Computed values

Task: estimate the r2SCAN result for AlAgSrF<sub>6</sub> in P-31c, trigonal.
Answer: E above hull 71 meV atom⁻¹, cohesion energy 4.85 eV atom⁻¹ and crystallographic density D<sub>x</sub> 4.49 g/cm³

Task: estimate the r2SCAN result for Ga<sub>2</sub>SiO<sub>4</sub>F<sub>2</sub> in Pnma, orthorhombic.
Answer: calculated bandgap 4.90 eV

Q: What does HSE06+D3 give for SnHfS<sub>4</sub> in P3m1, trigonal (+4.5% uniaxial strain along [1-100], other dimensions held)?
A: The minimum optical phonon frequency ω<sub>min</sub> at the Γ point (imaginary modes negative) is 16.94 cm⁻¹.

Task: estimate the r²SCAN+rVV10 result for Cmcm CaAg(010) on P-3m1 Nd2O2Se(0001) (remark: this method failed a lab check: work of separation).
Answer: separation work 0.77 J/m²

Q: What does r2SCAN give for Cu2ZnSiSe4 in I-4?
A: The largest linear electro-optic coefficient is 2.71 pm/V, the maximum electro-optic figure of merit n³r is 65.5 pm/V and the highest n³r normalized by the relative permittivity in the field direction is 6.26 pm/V.

Task: estimate the r2SCAN result for HgAg<sub>2</sub>GeS<sub>4</sub> in Pc, monoclinic.
Answer: C46 -0.4 GPa

Q: What does r²SCAN+rVV10 with HSE06 band edges give for R-3m AgScO2(0001) on F-43m ZnSe(110)?
A: The hole barrier from AgScO<sub>2</sub> into ZnSe is -0.84 eV and the electron barrier from ZnSe into AgScO<sub>2</sub> is 0.34 eV.

Task: estimate the r²SCAN+U result for WInO<sub>4</sub> in Cmmm, orthorhombic.
Answer: formation enthalpy -2.08 eV atom⁻¹

Q: What does HSE06 give for a molybdenum-site vacancy in ordered W<sub>0.5</sub>Mo<sub>0.5</sub>Se<sub>2</sub> in Cmm2, orthorhombic (remark: further charges may be stable)?
A: The charge-state transition level (0/1-) referenced to the VBM is 0.50 eV, the charge-state transition level (0/1-) under the CBM is 1.00 eV, the charge-state transition level (1-/2-) referenced to the VBM is 0.95 eV, the charge-state transition level (1-/2-) under the CBM is 0.54 eV, the charge-state transition level (2-/3-) referenced to the VBM is 1.41 eV and the charge-state transition level (2-/3-) under the CBM is 0.09 eV.

Q: What does r2SCAN give for Mn<sub>2</sub>TaTi<sub>3</sub> in P4/mmm, tetragonal?
A: The imaginary part of the interband dielectric function at 3 eV is 23 and the imaginary part of the interband dielectric function at 5 eV is 12.

In experiments on SrZrO3 (Pnma), the density is 5.48 g/cm³.
Q: What does r2SCAN give for SrZrO3 in Pnma?
A: The crystallographic density D<sub>x</sub> is 5.42 g/cm³, the energy above the convex hull of competing phases is -38 meV atom⁻¹ and the cohesion energy is 6.79 eV atom⁻¹.

Task: estimate the r2SCAN result for SrP<sub>2</sub> in P2<sub>1</sub>/c, monoclinic.
Answer: P 3p PDOS per atom integrated over occupied states 3.9 and phosphorus 3p band centre (filled states only, valence band top at zero) -3.18 eV

Q: What does r2SCAN give for AsTeO<sub>5</sub> in C2/c, monoclinic?
A: The solar absorptance α<sub>s</sub> (opaque) is 77 %, the luminous transmittance of a 10 nm thick film is 95 %, the width of the energy range where the principal components of Re ε differ in sign is 1.06 eV and the average interband dielectric loss factor ε″ over the 800–2500 nm band is 4.5.

Q: What does r²SCAN+rVV10 and r²SCAN give for BeZnTe<sub>2</sub> in Pmc2<sub>1</sub>, orthorhombic?
A: The largest thickness-shear coupling k² is 0.2 %, the maximum e<sub>31</sub>,f is 0.08 C/m2 and the energy-harvesting figure of merit FOM_max is 0.08 GPa.

Task: estimate the PET-OMat-S (machine-learned potential) result for Ag<sub>6</sub>CuSb<sub>2</sub> in P-62m, hexagonal.
Answer: formation enthalpy 0.14 eV atom⁻¹

Q: What does r²SCAN+rVV10 give for InGeS<sub>3</sub> in C2/m, monoclinic?
A: The out-of-plane distance between a layer's outermost nuclei is 8.62 Å, the bulk interlayer spacing is 10.10 Å and the shortest interatomic distance between layers is 3.50 Å.

Task: estimate the r2SCAN result for ZnMg<sub>2</sub>S<sub>3</sub> in Cc, monoclinic.
Answer: Zn–S nearest-neighbor distance 2.35 Å and Mg–S nearest-neighbor distance 2.44 Å

Task: estimate the r2SCAN result for Ag<sub>2</sub>La<sub>3</sub>Si<sub>4</sub> in C2/m, monoclinic.
Answer: C46 -5.8 GPa

Q: What does r²SCAN with spin–orbit coupling give for CdAg<sub>2</sub>SiTe<sub>2</sub>Se<sub>2</sub> in Fmm2, orthorhombic (remark: The undoped crystal's own electrons and holes change the coefficient by 10 μV/K or more up to 10¹⁸ per cm³ at 600 K and up to 10¹⁹ at 900 K, and the second set's often at heavier doping and lower temperature too. Those values, of which some even have their sign reversed, hang on the gap, and on giving electrons and holes the same relaxation time. r2SCAN usually makes a gap too narrow. HSE06 gives these bands a gap of 0.91 eV)?
A: The undoped electrical conductivity over relaxation time along the a axis at room temperature is 0.00031 ×10¹⁸ per Ω m s, the undoped electrical conductivity over relaxation time along the a axis at 600 K is 0.072 ×10¹⁸ per Ω m s, the undoped electrical conductivity over relaxation time along the a axis at 900 K is 0.57 ×10¹⁸ per Ω m s, the undoped electrical conductivity over relaxation time along the b axis at room temperature is 0.00023 ×10¹⁸ per Ω m s, the undoped electrical conductivity over relaxation time along the b axis at 600 K is 0.050 ×10¹⁸ per Ω m s and the undoped electrical conductivity over relaxation time along the b axis at 900 K is 0.37 ×10¹⁸ per Ω m s.

Q: What does r2SCAN give for InTa<sub>4</sub>C<sub>3</sub> in P6<sub>3</sub>/mmc, hexagonal?
A: The real part of the dielectric function at 633 nm is 13 and the imaginary part of the relative permittivity at 633 nm is 30.

Task: estimate the rev-vdW-DF2 result for Mo2HfSe6 in C2/m.
Answer: N(E) within ~0.2 eV of E<sub>F</sub> 0.289 states/eV per atom

Task: estimate the r²SCAN+rVV10 result for NbPdNiTe<sub>3</sub> in P2<sub>1</sub>/m, monoclinic.
Answer: CIE L* 72, CIELAB a* (+ red, − green) 0.00, CIELAB yellow-blue coordinate b* -2 and CIELAB chroma C* 2

Task: estimate the r²SCAN+U+rVV10 result for MnLi<sub>5</sub>I<sub>8</sub> in Cmmm, orthorhombic.
Answer: average QTAIM atomic volume of Li 4.1 Å³, average QTAIM atomic volume of Mn 12.8 Å³ and average QTAIM atomic volume of I 47.2 Å³

Task: estimate the r²SCAN-L result for Ga<sub>2</sub>Cd<sub>6</sub>N in Fm-3m, cubic.
Answer: average volume per atom 20.2 Å3/atom

Task: estimate the PBEsol result for Au<sub>5</sub>La in F-43m, cubic.
Answer: minimum optical phonon frequency ω<sub>min</sub> at the Γ point (imaginary modes negative) 34.34 cm⁻¹, dimensionless electron–phonon coupling λ<sub>el</sub>-ph 0.487 and 300 K electron mean free path 4.438 nm

Task: estimate the r2SCAN result for AgZn3F8 in Cm.
Answer: CBM effective mass 7.00 m_e

Task: estimate the r²SCAN+rVV10 result for Co(110) (Fm-3m) on B<sub>6</sub>P(10-11) (R-3m).
Answer: minimum distance across the interface d<sub>min</sub> 2.01 Å and interfacial dipole -0.616 eV

Task: estimate the PET-OMat-S (machine-learned potential) result for ordered Mg<sub>0.25</sub>Zn<sub>0.75</sub>S<sub>0.5</sub>Se<sub>0.5</sub> in Pmm2, orthorhombic.
Answer: average volume per atom 22.6 Å3/atom

Task: estimate the r²SCAN+rVV10 with HSE06 band edges result for fluorine on the sulfur site in Al<sub>4</sub>P<sub>6</sub>S<sub>18</sub> in C2, monoclinic (site 4c at 0.08 0.02 0.76, in the growth that favours it most) (remark: further charges may be stable).
Answer: defect formation energy at the valence band maximum (q = +1) 0.36 eV, defect formation energy at the valence band maximum (q = 0) 1.71 eV and defect formation energy at the valence band maximum (q = -1) 2.94 eV

In the lab, FeCo (Pm-3m) shows a net moment of 2.42 μB/atom (at room temperature, by vibrating sample magnetometry, on an annealed powder).
Q: What does rMS-RPBEl give for FeCo in C2/m, monoclinic (remark: doubtful)?
A: The net magnetization is 1.99 Bohr magnetons per atom.

Task: estimate the r²SCAN+rVV10 with HSE06 band edges result for oxygen on the sulfur site in orthorhombic germanium monosulfide (in the growth that favours it most).
Answer: defect formation energy at the valence band maximum (q = 0) 0.85 eV, defect formation energy at the valence band maximum (q = -1) 2.74 eV and defect formation energy at the valence band maximum (q = -2) 4.05 eV

Q: What does r²SCAN+rVV10 give for C<sub>15</sub>H<sub>6</sub>CuN<sub>7</sub>S in Pmn2<sub>1</sub>, orthorhombic?
A: The shear modulus μ is 7.9 GPa, the Young modulus is 20.6 GPa, the Poisson ratio (ν) is 0.30, the crystallographic density D<sub>x</sub> is 1.74 g/cm³, the incompressibility K is 16.1 GPa and the A<sub>U</sub> is 1.9.